First-principles data

MgHgZn3Se5 [R3m] / r2SCAN meta-GGA / average volume per atom: 25 A^3/atom
CaAs2O6 [C2/c, monoclinic] / r2SCAN meta-GGA / average volume per atom: 12 A^3/atom
MnSrSiO5 [C2/c, monoclinic] / r2SCAN meta-GGA / average volume per atom: 11 A^3/atom
In2Pd4Zr3 [P-3m1, trigonal] / r2SCAN meta-GGA / average volume per atom: 18 A^3/atom
r-BN / GFN1-xTB (tight binding) / average volume per atom: 9 A^3/atom; vs measured: BN (F-43m): volume = 5.91 Å³/atom (diffraction)
Ga2MoNaF6 [Fm-3m, cubic] / DFT (PBEsol) / average volume per atom: 15 A^3/atom
SnAl7Ba2 [P-4m2, tetragonal] / DFT (PBEsol) / average volume per atom: 24 A^3/atom
Co4RuZr [F-43m, cubic], under biaxial strain of -2% in the (001) plane / SevenNet-0 (machine-learned potential) / average volume per atom: 13 A^3/atom
LiV(PO4)F [P-1] / r2SCAN+U / average volume per atom: 11 A^3/atom
Al3Ir2NiY3 [P-62m, hexagonal] / r2SCAN meta-GGA / average volume per atom: 19 A^3/atom
Al3Ti4Zr6Sb3 [P-62m, hexagonal] / r2SCAN meta-GGA / average volume per atom: 20 A^3/atom
Ga3Cr4Y2C3 [C2/c, monoclinic] / r2SCAN meta-GGA / average volume per atom: 14 A^3/atom
Sc2CSb [P6_3/mmc, hexagonal] / r2SCAN meta-GGA / average volume per atom: 18 A^3/atom
Mg3Zn3S2Se2Te2 [P1] / MACE-MPA-0 (machine-learned potential) / average volume per atom: 26 A^3/atom
C12H8N2O6S [P21] / r2SCAN+rVV10 / average volume per atom: 10 A^3/atom
CdHgSe2 [Pna2_1, orthorhombic] / r2SCAN+rVV10 / average volume per atom: 29 A^3/atom